First-principles data

formula & space group & system & theory & remark & result & measured \\
\hline
Sc2Ni2Rh4P & I4/mmm, tetragonal & - & DFT-r2SCAN & - & C11 271 GPa; C12 161 GPa; C13 145 GPa; C33 260 GPa; C44 33.4 GPa; C66 69.1 GPa & - \\
CaSnTeO6 & P312, trigonal & - & DFT-r2SCAN & - & main Raman peak position 686 1/cm; area fraction of the most intense Raman line in per cent 62; scattering efficiency of the strongest Raman line 210 ×10⁻⁹ per cm per sr; differential Raman cross section per unit volume summed over all lines 340 ×10⁻⁹ per cm per sr; directionally averaged high-frequency permittivity 3.35 & - \\
BaPbTiNbO6 & I4/mmm, tetragonal & - & DFT-r2SCAN & - & near-Fermi-level density of states (DOS, window half-width ≈ 0.4 eV) 0.239 states/eV per atom & - \\
Y6FeBr10 & P-1, triclinic & - & r2SCAN+rVV10 & - & hole effective density of states (Nv) at 300 K 1.8e+20 cm^-3; E(VB) − E(VB−1) in the spin channel of the valence-band maximum 1.11 eV; energy spacing ΔE between the α- and β-spin valence-band tops 0.25 eV & - \\
Ti3Te2Se2 & C2/m, monoclinic & - & r2SCAN+SOC & - & spin-only magnetisation 0.07 T & - \\
CuAlSe2(103)/CuInSe2(103) stack & - & - & r2SCAN+rVV10 & not checked against measurements & valence band offset of CuAlSe2 with respect to CuInSe2 -0.18 eV; conduction band offset of CuAlSe2 with respect to CuInSe2 1.33 eV & - \\
C22H18CdN8O8 & P-1, triclinic & - & r2SCAN+rVV10 & - & C44 6.7 GPa; C55 16.6 GPa; C66 4.5 GPa; C14 -4.1 GPa; C15 10.0 GPa; C16 -2.1 GPa & - \\
BaReH9 & P63/mmc & - & DFT-r2SCAN & - & shear modulus μ 18.9 GPa; modulus of elasticity in tension 47.8 GPa; Poisson's ratio 0.27; theoretical density 4.88 g/cc; hydrostatic bulk modulus 33.4 GPa; universal anisotropic index 0.20 & density 4.86 g/cm³, bulk modulus 23.9 GPa (powder, X-ray diffraction in a diamond anvil cell to 33 GPa) \\
C12H8ClNO5S & P-1, triclinic & - & r2SCAN+rVV10 & - & energy above hull (E_hull) 400 meV atom⁻¹; cohesion energy 5.01 eV/atom; theoretical density 1.68 g/cc & - \\
I41/amd YSi2(101) on I41/a ZrGeO4(103) & - & - & r2SCAN+rVV10 & this method failed a lab check: work of separation & ideal work of separation 2.65 J m⁻² & - \\
Sn4SSe6Te & P3m1, trigonal & +4.5% uniaxial strain along [11-20] & HISS & - & computed band gap Eg 0.00 eV & - \\
Sr4Nb2O9 & P63/m, hexagonal & vacancy on the O sublattice, site 12i at 0.08 0.35 0.6 & r2SCAN with HSE06 band edges & further charges may be stable & no. of unpaired electrons for defect charge +2 0.00; no. of unpaired electrons for defect charge +1 1; no. of unpaired electrons for defect charge 0 0.00 & - \\